HSEsol run on Pb₂NbO₂(SeO₃)₂Cl in P2₁ finished: calculated band gap E_g = 3.57 eV; vs experiment: Pb2NbO2(SeO3)2Cl (monoclinic): band gap 3.67 eV
r2SCAN run on Ba₃LaRuIrO₉ in P6₃mc finished: magnitude of the Ru quadrupole coupling constant = 13.9 MHz, position of the highest-frequency peak in the ruthenium NQR spectrum = 4.15 MHz
PBE run on Th₃Si₂ in P4/mbm finished: heat of formation = -0.66 eV/atom; vs experiment: formation enthalpy -284.9 kJ/mol (tetragonal, 298 K)
r2SCAN run on La₅Sc₃ in Cmmm finished: atomization energy per atom = 3.89 eV/atom, ρ_calc = 5.36 g/cc
r²SCAN+rVV10 run on Tl(0001)/monolayer PbI₂ contact finished: work of adhesion W_adh for rigid separation = 0.269 J/m², monolayer–substrate separation = 3.43 Å, contact work function = 3.58 eV, vacuum level change (sheet-covered minus bare surface) = 0.113 eV
r2SCAN run on Mn₅PdS₈ in F4̄3m finished: shear modulus G = 21.3 GPa, elastic modulus = 58.5 GPa, Poisson's ratio σ = 0.37, ρ_calc = 4.15 g/cc, bulk modulus −V(∂P/∂V) = 76.9 GPa, universal anisotropy = 2.2
r²SCAN shifted to the HSE06 gap run on TaO(PO₄) in Pnma finished: direct-transition absorption onset at α = 1 × 10⁴ cm⁻¹ = 4.65 eV, calculated absorption onset relative to the band gap = 0.04 eV, direct-transition absorption onset at α = 10 × 10⁴ cm⁻¹ = 5.47 eV, direct-transition absorption coefficient α(589 nm) = 0.00 per μm, theoretical maximum power conversion efficiency of a 0.5 μm thick solar cell from direct absorption = 0.0 %
r2SCAN run on double perovskite La₂MgGeO₆ finished: magnetic moment = 0.00 μ_B/atom
r2SCAN run on CuSb3(PO4)6 in R3 finished: ratio of bulk to shear moduli (K/G) = 1.46, longitudinal wave speed c_L = 6.09 km s⁻¹, shear-wave speed c_s = 3.64 km s⁻¹, average sound speed v_avg = 4.03 km s⁻¹, Θ_D = 512 K, minimum phonon thermal conductivity = 1.4 W/m·K
r²SCAN+U and HSE06 run on MgV₄O₈ in Pm finished: static dielectric constant = 26.6
r²SCAN with HSE06 band edges run on ZrF₄ in P2₁/c, Vac_F, 4e site at (0.14, 0.66, 0.52), most favorable growth conditions for the defect finished: E_f(q = +1, E_F = E_VBM) = -6.32 eV, E_f(q = 0, E_F = E_VBM) = 0.66 eV
r2SCAN run on SrY₂Si₃O₁₀ in P1̄, calculated at 300 K finished: lattice thermal conductivity κ_L in the a direction = 3.5 W/m·K, κ_lat (b axis) = 2.8 W/m·K, κ_L along c = 3.0 W/m·K
r2SCAN run on Sc3CuAl3Si2 in P-62m finished: real part of the dielectric function at 633 nm = 6.0, absorptive part ε_2 of the complex permittivity for 633 nm light = 26
LDA run on In₅NAs₂Sb₂ in R3m finished: electronic density of states near the Fermi level (within about 0.2 eV) = 0.172 states/eV per atom
r²SCAN + spin-orbit coupling run on Rb2Pb(SeO4)2 in R-3m finished: spin splitting of the valence band = 0.00 meV, spin-splitting parameter α of the valence band = 0.00 eV Å, spin splitting of the conduction band = 0.00 meV, spin-splitting strength α in the conduction band = 0.00 eV Å
HSE06 + spin-orbit coupling run on AlN/Ga₀.₁₂₅Al₀.₈₇₅N heterojunction, coherently strained to (0001)-oriented AlN finished: electron barrier from AlN into Ga0.125Al0.875N = -0.258 eV, calculated bandgap of AlN = 5.64 eV, calculated bandgap of Ga0.125Al0.875N = 5.33 eV
SevenNet-l3i5 (machine-learned potential) run on TiW₃ in Immm finished: lowest zone-centre optic mode frequency (negative when imaginary) = 109.6 cm-1
r2SCAN run on Ca₃Cu₂Ga₄ in C2/m finished: average Bader charge of Ca = 1.36 e, average Bader charge of Cu = -0.67 e, average Bader charge of Ga = -0.68 e
r2SCAN run on Mg₂VRh₃ in P4/mmm finished: unscreened free-carrier plasma energy ħω_p = 3.15 eV, minimum principal-axis bare plasma energy ħω_p,min = 2.16 eV, lowest volume plasmon energy E_p = 13.49 eV, plasmonic quality factor −ε_1/ε_2 at 633 nm = 0.01, solar absorptance α_s (opaque) = 39 %, daylight transmittance of a 10 nm film = 20 %
r²SCAN+U+rVV10 run on MoBr₃ in Fddd finished: volume per atom = 29.1 A^3/atom; vs experiment: MoBr3 (Pmmn): volume 28.53 Å³/atom (diffraction)
PBEsol run on Cu2CdHfSe2Te2 in Fmm2 finished: m_e* = 0.59 m_e
HSE06 run on C7H5Br2O2Re in P21/m finished: calculated minimum direct energy gap = 2.87 eV, calculated E_g^SOC = 2.57 eV, calculated direct gap E_g,dir with spin-orbit coupling included = 2.84 eV
r2SCAN run on Y₂IrPdSi₄ in Amm2 (remark: metallic, and in good metals electrons carry most of the heat) finished: ratio of bulk to shear moduli (K/G) = 2.62, longitudinal wave speed c_L = 5.42 km s⁻¹, shear-wave speed c_s = 2.73 km s⁻¹, average sound speed v_avg = 3.06 km s⁻¹, Θ_D = 348 K, minimum phonon thermal conductivity = 0.88 W/m·K
r2SCAN run on L12 Cu₃Au in Pm3̄m, (110) facet finished: work function Φ = 4.60 eV